Simulation summary

PBE+D3 run on V6BaO11 [P6_3/mmc, hexagonal] (remark: in the listed cell's axes, as a mean over any domains of the calculated P6_3mc structure) finished: elastic constant C11 = 345 GPa, elastic constant C12 = 152 GPa, elastic constant C13 = 123 GPa, elastic constant C33 = 226 GPa, elastic constant C44 = 87.7 GPa, elastic constant C66 = 96.2 GPa
r2SCAN with HSE06 band edges run on Ga3CuAs2Se2 [P-4m2, tetragonal], vacancy on the Cu sublattice, under the most favorable growth conditions for the defect finished: defect formation energy of the 0 charge state for EF at the valence band edge = 0.59 eV, defect formation energy of the -1 charge state for EF at the valence band edge = 0.65 eV
r2SCAN with HSE06 band edges run on GaZn3AgS5 [P1, triclinic], Zn-on-Ag antisite defect, 1a site at x = 0, y = 0, z = 0, growth conditions giving the lowest defect formation energy finished: defect formation energy of the +1 charge state for EF at the valence band edge = -1.22 eV, defect formation energy of the 0 charge state for EF at the valence band edge = 1.59 eV, defect formation energy of the -1 charge state for EF at the valence band edge = 4.85 eV
r2SCAN with HSE06 band edges run on TiCa4N4 [P-1, triclinic], Ti-on-Ca antisite defect, Wyckoff position 2i (0.26, 0.77, 0.52), at the chemical potential limit that most favours the defect (remark: further charges may be stable) finished: defect formation energy of the +2 charge state for EF at the valence band edge = -3.13 eV, defect formation energy of the +1 charge state for EF at the valence band edge = -1.22 eV
r2SCAN+rVV10 run on MgNa2SiS4 [C2/c, monoclinic], (11-1)-oriented surface finished: γ_surf = 0.47 J/m2
r²SCAN run on Au2TiHf [P4mm, tetragonal] finished: plasma energy = 3.75 eV, Fermi-surface rms average of vF = 4.44 ×10⁵ m/s, ρ·λ = 16.5 ×10⁻¹⁶ Ω m², minimum unscreened plasma frequency = 3.08 eV, plasma frequency along the direction where it is highest = 4.04 eV, ρ × λ (best axis) = 14.1 ×10⁻¹⁶ Ω m²
SevenNet-l3i5+D3(BJ) (machine-learned potential) run on LaFCl2 [P63/mmc], +0.8% biaxial strain in the (0001) plane finished: ΔE vs. the undeformed cell = 1.416 meV atom⁻¹, avg. in-plane stress (+ = tension) = 1.158 GPa
MACE-MPA-0 (machine-learned potential) run on Ti2Ag [I4/mmm] finished: formation enthalpy = -0.07 eV atom⁻¹; vs experiment: formation enthalpy -6.901 kJ/mol (powder, direct synthesis calorimetry)
PET-MAD-S 1.6 (machine-learned potential) run on GaHgCdLiTe4 [I-4, tetragonal] finished: polycrystalline shear wave velocity = 1.528 km/s, θD^el = 159.5 K
GGA-PBEsol run on In2Ga3Sb5 [I-4m2] finished: minimum optical phonon frequency ω_min at the Γ point (imaginary modes negative) = 35.03 cm^-1, average lattice thermal conductivity at room temperature = 10.05 W m⁻¹ K⁻¹, κ_lat ⊥ c at room temperature = 11.33 W m⁻¹ K⁻¹, isotropic average of the lattice thermal conductivity tensor at room temperature in the absence of isotopic disorder = 10.14 W m⁻¹ K⁻¹
r2SCAN+rVV10 run on RhBr3 [C2/m, monoclinic], calculated at 600 K finished: phonon thermal conductivity in the a direction inside one 100 nm grain = 2.7 W m⁻¹ K⁻¹, b-axis lattice thermal conductivity of a single 100 nm grain = 2.6 W m⁻¹ K⁻¹, intragranular κ_lat along the c axis (grain size 100 nm) = 0.63 W m⁻¹ K⁻¹
r²SCAN run on In2Pd9Te [P4/mmm, tetragonal] finished: resistivity–mean free path product along the worst axis = 35.7 ×10⁻¹⁶ Ω m²
r²SCAN run on Li3IO4 [Pmn2_1, orthorhombic] finished: effective mass of electrons = 1.50 m_0
GGA-PBEsol run on W2NbVO10 [P4mm, tetragonal], neutral vanadium-on-W antisite defect, calculated in a cell of 28 atoms (remark: doubtful: the moment doesn't fit the electron count, so bands are partly filled on this k-mesh) finished: density of electronic states g(E) within roughly 0.4 eV on either side of the Fermi level = 0.210 states/eV per atom, near-EF spin polarization = -1.19 %, total magnetic moment per cell = 1.58 Bohr magnetons, largest on-site spin moment = 0.544 Bohr magnetons
GGA-PBEsol run on NiAu2Zn [P4/mmm] finished: formation enthalpy = -0.15 eV atom⁻¹
r²SCAN run on Ga2NiNb6 [P-62m, hexagonal] finished: mean Bader charge on niobium atoms = 0.63 e, mean Bader charge on nickel atoms = -1.51 e, mean Bader charge on gallium atoms = -1.13 e